PBE gives F4O2Pb3Sn [P21/m] a density of 7.00 g/cm^3, an energy above the convex hull of competing phases of 39 meV per atom and an atomisation energy per atom of 4.16 eV per atom.
r2SCAN predicts that O2V(B) has a magnetization of 0.34 T.
TASK gives Ag3C6IrN6 [C2/m] a calculated min. direct gap minus Eg (TASK mGGA) of 0.05 eV.
r2SCAN gives CoHf2N2 [I4/mmm] an atomic volume of 12 Å³/atom.
r2SCAN+D4 predicts that H3NO4 [R3] has an atomic volume of 9 Å³/atom. In experiments on H3NO4 (Pna21), the volume is 9.20 Å³/atom (diffraction).
r2SCAN gives ThCr2Si2-type As2BaRu2 a 300 K resistivity of 8-nm-wide square nanowires calculated with the r²SCAN functional of 51.2 μΩ·cm.
HSE06@PBE predicts that CaO4Zn3 [P-43m] has a calculated E_gap of 3.2 eV.
r2SCAN+rVV10 gives matlockite-type CaClF a formation energy per atom of -3.6 eV per atom.
r2SCAN gives H2Li3 [R-3m] a r2SCAN plasma frequency of 3.67 eV, a 300 K resistivity of 8-nm-wide square nanowires calculated with the r²SCAN functional of 33.6 μΩ·cm, a Ziman resistivity ρe-ph at T = 77 K (r²SCAN) of 0.84 μΩ·cm, a r2SCAN phonon-limited TCR at room temperature of 0.518 % per K, a r2SCAN Drude scattering time τ at room temperature of 24.1 fs and a ratio of the largest to the smallest principal resistivity of 3.83.
PBEsol gives SeZn an atomic volume of 22 Å³/atom. In experiments on it, the volume is 22.76 Å³/atom (diffraction).
r2SCAN predicts that HNa3O [Pm-3m] has an atomic volume of 17 Å³/atom.
r2SCAN+rVV10 predicts that BrO6TaTi2 [Cmcm] has an atomic volume of 14 Å³/atom.
optB88-vdW gives GeTi [P63/mmc] an electronic DOS in a window of about ±0.2 eV centered on the Fermi energy of 0.318 states/eV per atom.
DD-r2SCANH with spin-orbit coupling predicts that BrIPb [Pnma] has a DD-r2SCANH minimum direct gap minus fundamental gap of 0.14 eV.
r2SCAN predicts that Cl2MgO4 [P-1] has a density of 2.70 g/cm^3, an energy above the convex hull of competing phases of 249 meV per atom and an atomisation energy per atom of 2.93 eV per atom.
DD-r2SCANH with spin-orbit coupling predicts that I-Cu2Se4W has a calculated E_gap of 2.1 eV.
r2SCAN+U predicts that Cs2F5HV2 [Ama2] has a maximum magnetic moment on an individual atom of 2.04 μ_B, a magnetization of 0.00 T and an energy of the lowest non-ferromagnetic order relative to the ferromagnetic state of -97 meV per magnetic atom.
r2SCAN+rVV10 gives BFHf [P-3m1] an atomic volume of 12 Å³/atom.
r2SCAN+rVV10 gives Al3C3Sc [P63/mmc] a density of 3.33 g/cm^3, an energy above the convex hull of competing phases of -84 meV per atom and an atomisation energy per atom of 6.02 eV per atom.
PBE predicts that GeSc2Se2Te2 [I-4m2] has an atomic volume of 27 Å³/atom.
r2SCAN gives γ-VH2 [Fm-3m] (-1% biaxial strain in the (001) plane) an electronic DOS in a window of about ±0.2 eV centered on the Fermi energy of 0.453 states/eV per atom, an avg. Fermi velocity vF of 3.574 10⁵ m/s, a direction-averaged Drude plasma frequency of 5.193 eV, an in-plane Drude plasma frequency of 5.119 eV, a Drude plasma energy ħω_p along the c axis of 5.339 eV and a direction-averaged resistivity scaling figure of merit (ρ0λ) of 7.044 10⁻¹⁶ Ω m².
PBEsol gives NiAs-type NiSb (-3% uniaxial strain along [0001]) a lowest q = 0 optical phonon frequency ν_opt (minus sign if imaginary) of 129.9 cm⁻¹, a basal-plane resistivity due to electron-phonon scattering at room temperature of 8.462 μΩ·cm, a ρph(300 K) along c of 12.31 μΩ·cm, an electron-phonon coupling constant λ of 0.334 and a conduction-electron mean free path at room temperature of 11.00 nm.
r2SCAN+rVV10, from the Fermi surface gives BiCLu2 [P63/mmc] a ⟨ħω_p⟩ of 4.46 eV.
PBE gives ThIrSb [F-43m] a density of 11.76 g/cm^3, an energy above the convex hull of competing phases of -24 meV per atom and an atomisation energy per atom of 6.35 eV per atom.